Laboratory data

As measured, Ba3Nb2ZnO9 (P-3m1, 15 atoms per cell) is found to have a unit-cell volume of 206 Å³.
Ni2MnGa (L2_1, Fm-3m, 16 atoms per cell, 298 K, X-ray diffraction) was studied experimentally, and its unit-cell volume equals 198 Å³.
As measured, LuB4Rh4 (Ccce, Z = 12, diffraction) is found to have a unit-cell volume of 1230 Å³.
As measured, AuCuZn2 (β″, Heusler (Cu2MnAl type), Fm-3m, 16 atoms per cell) is found to have a unit-cell volume of 228 Å³.
As measured, LuMnO3 (P63cm, 30 atoms per cell) is found to have a unit-cell volume of 361 Å³.
As measured, TiCr2 (P63/mmc, 12 atoms per cell, diffraction) is found to have a unit-cell volume of 169 Å³.
LaB4 (UB4 type, P4/mbm, Z = 4, powder, 298 K, X-ray diffraction) was studied experimentally, and its unit-cell volume equals 224 Å³.
As measured, Gd3Ga5O12 (Ia-3d, 160 atoms per cell, diffraction) is found to have a unit-cell volume of 1900 Å³.
CsSnBr3 (cubic perovskite, Pm-3m, Z = 1, powder XRD) was studied experimentally, and its unit-cell volume equals 194 Å³.
Ga3Fe (P42/mnm, Z = 4, diffraction) was studied experimentally, and its unit-cell volume equals 257 Å³.
As measured, Cs3YbS3O12 (R3c, hexagonal axes, 114 atoms per cell, diffraction) is found to have a unit-cell volume of 2110 Å³.
CuNiSbS3 (P212121, Z = 4, X-ray diffraction) was studied experimentally, and its unit-cell volume equals 455 Å³.
Y6Pb8OF32 (R-3, hexagonal axes, 141 atoms per cell, diffraction) was studied experimentally, and its unit-cell volume equals 2020 Å³.
Nd3Ga5O12 (garnet, Ia-3d, Z = 8, bulk) was studied experimentally, and its unit-cell volume equals 1960 Å³.
SnTe (NaCl type, Fm-3m, Z = 4, 300 K, Te-saturated) was studied experimentally, and its unit-cell volume equals 250 Å³.
As measured, UH10N2O7 (Pbcn, 80 atoms per cell, diffraction) is found to have a unit-cell volume of 780 Å³.
AgInTe2 (chalcopyrite, I-42d, 16 atoms per cell) was studied experimentally, and its unit-cell volume equals 518 Å³.
As measured, PuB6 (Pm-3m, 7 atoms per cell, diffraction) is found to have a unit-cell volume of 71 Å³.
K2SO4 (Pnma, 28 atoms per cell, 15 K, diffraction) was studied experimentally, and its unit-cell volume equals 425 Å³.
As measured, FeTe (tetragonal, P4/nmm, 4 atoms per cell) is found to have a unit-cell volume of 92 Å³.
Gd3Co (Pnma, 16 atoms per cell, diffraction) was studied experimentally, and its unit-cell volume equals 425 Å³.
As measured, TiAg (B11, P4/nmm, 4 atoms per cell) is found to have a unit-cell volume of 68 Å³.
SrMoO4 (tetragonal, I41/a, Z = 4) was studied experimentally, and its unit-cell volume equals 349 Å³.
As measured, BN (wurtzite, P63mc, Z = 2, XRD) is found to have a unit-cell volume of 24 Å³.
GeO2 (trigonal, P3121, Z = 3) was studied experimentally, and its unit-cell volume equals 122 Å³.
RhGe (orthorhombic MnP-type, Pnma, Z = 4, Pnma setting, single crystal X-ray diffraction) was studied experimentally, and its unit-cell volume equals 119 Å³.
C5H5ON5 (P21/c, Z = 4, 120 K, diffraction) was studied experimentally, and its unit-cell volume equals 560 Å³.
K4MnBr6 (K4CdCl6 type, R-3c, hexagonal axes, Z = 6, X-ray powder diffraction) was studied experimentally, and its unit-cell volume equals 2160 Å³.
As measured, CeSb (NaCl type, Fm-3m, 8 atoms per cell) is found to have a unit-cell volume of 264 Å³.
As measured, Li2CuSn (F-43m, 16 atoms per cell, powder X-ray diffraction) is found to have a unit-cell volume of 248 Å³.
As measured, Mn2H2SO5 (Pnma, Z = 4, 293 K, diffraction) is found to have a unit-cell volume of 438 Å³.
As measured, BiMn (NiAs type, P63/mmc, Z = 2) is found to have a unit-cell volume of 98 Å³.